DFT results

α-BiB3O6 in C2
functional: SevenNet-0 (machine-learned potential)
remark: doubtful: it relaxed to a cell whose proportions differ from the given one's by over 8%
atomic volume: 12.3 Å^3/atom
measured: volume 11.13 Å³/atom (diffraction)

tetragonal SrIrAuGa₂ in #129
functional: r²SCAN
atomic volume: 20.2 Å^3/atom

rhombohedral BaIrRh₂In₄ in #166, (112̄0) in-plane biaxial strain of +4.5%
functional: HSE
atomic volume: 24.0 Å^3/atom

tetragonal CaZn₃In in #107, (100) in-plane biaxial strain of -2%
functional: r²SCAN
atomic volume: 20.3 Å^3/atom

monoclinic CsNi₂As₂ in #12
functional: r2SCAN+rVV10
atomic volume: 22.6 Å^3/atom

trigonal ordered Rb₀.₅K₁.₅ZnH₄ in #164
functional: r²SCAN
atomic volume: 18.8 Å^3/atom

monoclinic Ni₃PtGe₄ in #6
functional: r²SCAN
atomic volume: 14.1 Å^3/atom

triclinic SrHgAs₂O₇ in #2
functional: r²SCAN
atomic volume: 14.1 Å^3/atom

IrGe in Pnma
functional: r²SCAN
atomic volume: 15.6 Å^3/atom
measured: volume 15.37 Å³/atom (diffraction)

orthorhombic La₂CoRhSi₆ in #38
functional: GGA-PBEsol
atomic volume: 17.0 Å^3/atom

monoclinic PtAuBi₃ in #11
functional: GGA-PBEsol
atomic volume: 25.3 Å^3/atom

Fe3PtNi2 in Cmmm
functional: EAM (force field)
atomic volume: 11.5 Å^3/atom

Eu3Co2H12 in P-3m1
functional: r²SCAN
atomic volume: 10.0 Å^3/atom

Hf3Ni2IrCu3Al3 in Imm2
functional: MACE-MPA-0 (machine-learned potential)
atomic volume: 14.8 Å^3/atom

TiMoS4 in P-6m2
functional: LDA
atomic volume: 17.2 Å^3/atom

monoclinic La₂PdCu₆Al₃ in #10
functional: r²SCAN
atomic volume: 16.7 Å^3/atom

tetragonal GaAl₄N₂P₃ in #119, (001) in-plane biaxial strain of -1.6%
functional: LDA
atomic volume: 15.2 Å^3/atom

triclinic Sn₃PbCl₄I₄ in #1
functional: r2SCAN+rVV10
atomic volume: 34.9 Å^3/atom

trigonal CoNi₂ in #164
functional: r²SCAN
atomic volume: 10.6 Å^3/atom

orthorhombic beryllium aluminum oxide (BeAl₂O₄) in #62
functional: r2SCAN+rVV10
atomic volume: 8.1 Å^3/atom
measured: volume 8.14 Å³/atom (diffraction)

hexagonal Hf₃RhIr₂Al₃ in #189
functional: r²SCAN
atomic volume: 16.9 Å^3/atom

tetragonal TiRu₄Al₃ in #139
functional: HSEsol
atomic volume: 13.2 Å^3/atom

orthorhombic MnCuZnGa in #47
functional: r²SCAN
atomic volume: 13.4 Å^3/atom

monoclinic RaNiAtO₆ in #5
functional: r2SCAN+U
atomic volume: 16.0 Å^3/atom